{"formula": "CdSn₂O₃", "sg": "C2/m, no. 12", "case": "uniaxial [010] strain of -1.2%", "xc": "DFT-LDA", "calculated smallest direct gap [eV]": 1.600}
{"formula": "InAl₂P₃", "sg": "P3m1, no. 156", "case": "external pressure of 2 GPa", "xc": "GW (G0W0@LDA)", "calculated smallest direct gap [eV]": 2.474}
{"formula": "Cd2STe", "sg": "P-4m2", "xc": "HSE06@PBE", "calculated smallest direct gap [eV]": 1.236}
{"formula": "Ga₂PAs", "sg": "P3m1, no. 156", "case": "(0001) in-plane biaxial strain of +2.4%", "experiment": "GaP0.5As0.5 (alloy, F-43m): smallest direct gap = 2.04 eV (polycrystal, 1e+17 carriers per cm³, 300 K, electroreflectance)", "xc": "HSE06@PBE", "calculated smallest direct gap [eV]": 1.211}
{"formula": "vacancy-ordered double perovskite Cs₂PtI₆", "experiment": "band gap = 1.3 eV (powder, experimental gap)", "xc": "DFT (r2SCAN)", "calculated smallest direct gap [eV]": 0.769}
{"formula": "B1 NaCl", "experiment": "band gap = 8.5 eV (NaCl type)", "xc": "GW (G0W0@PBE)", "calculated smallest direct gap [eV]": 8.085}
{"formula": "zinc-blende BeSe", "sg": "F-43m", "case": "-1.5% biaxial strain in the (001) plane", "experiment": "unstrained BeSe (zincblende, F-43m): smallest direct gap = 5.5 eV (direct gap at zone centre)", "xc": "GW (G0W0@PBE)", "calculated smallest direct gap [eV]": 5.830}
{"formula": "Si2N2O", "sg": "Cmc21", "case": "at 4 GPa", "xc": "HSE06@PBE", "calculated smallest direct gap [eV]": 6.806}
{"formula": "GeBi2Te4", "case": "sheet", "xc": "PW91", "calculated smallest direct gap [eV]": 0.573}
{"formula": "K2NiF4-type Ba₂SnO₄", "case": "external pressure of 4.5 GPa", "xc": "DFT (r2SCAN)", "calculated smallest direct gap [eV]": 4.154}
{"formula": "CuAu-ordered GaAlN2", "sg": "P-4m2", "xc": "hybrid DFT (HSE06)", "calculated smallest direct gap [eV]": 4.174}
{"formula": "zinc-blende CdTe", "sg": "F-43m", "case": "at 1.5 GPa", "experiment": "CdTe (sphalerite, F-43m) at ambient pressure: band gap = 1.5 eV (at Γ)", "xc": "PBE0", "calculated smallest direct gap [eV]": 2.273}
{"formula": "rock-salt SrS", "case": "uniaxial [001] strain of -0.5%", "experiment": "unstrained SrS (NaCl structure, Fm-3m): smallest direct gap = 4.83 eV (2 K, at X)", "xc": "GW (G0W0@PBE)", "calculated smallest direct gap [eV]": 4.379}
{"formula": "GaS", "case": "sheet, two monolayers in the same orientation, sulfur above gallium", "xc": "HSE06@PBE", "calculated smallest direct gap [eV]": 3.016}
{"formula": "AlB3N2As2", "sg": "Pmm2", "case": "at 4 GPa", "xc": "HSE06@PBE", "calculated smallest direct gap [eV]": 1.486}
{"formula": "Cd5S3Se2", "sg": "R3m", "xc": "optB88-vdW", "calculated smallest direct gap [eV]": 0.682}
{"formula": "GaSc₄N₅", "sg": "I4/m, no. 87", "case": "cell parameters taken from InSc₄N₅", "xc": "DFT (PBE)", "calculated smallest direct gap [eV]": 1.417}
{"formula": "geikielite (MgTiO₃)", "experiment": "band gap = 3.7 eV (geikielite)", "xc": "r2SCAN0", "calculated smallest direct gap [eV]": 6.442}
{"formula": "Li₂CN₂", "sg": "I4/mmm, no. 139", "case": "under uniaxial strain of +2% in the [001] direction, other dimensions fixed", "xc": "DFT (r2SCAN)", "calculated smallest direct gap [eV]": 4.095}
{"formula": "BeZn₂S₃", "sg": "P3m1, no. 156", "xc": "GW (G0W0@PBE)", "calculated smallest direct gap [eV]": 4.124}
{"formula": "Ge₂Bi₂Te₅", "sg": "Cm, no. 8", "case": "(100) in-plane biaxial strain of -1%", "xc": "PW91", "calculated smallest direct gap [eV]": 0.380}
{"formula": "B1 BaS", "experiment": "smallest direct gap = 3.94 eV (NaCl type, single crystal, 2 K, direct gap at X point)", "xc": "DFT (PBE)", "calculated smallest direct gap [eV]": 2.349}
{"formula": "ZB InP", "case": "(001) in-plane biaxial strain of +0.75%", "experiment": "unstrained InP (zinc-blende, F-43m): band gap = 1.29 eV", "xc": "RPBE", "calculated smallest direct gap [eV]": 0.330}
{"formula": "MgHf₂O₅", "sg": "Cmcm, no. 63", "case": "(010) in-plane biaxial strain of +1%", "xc": "DFT (PBE)", "calculated smallest direct gap [eV]": 5.059}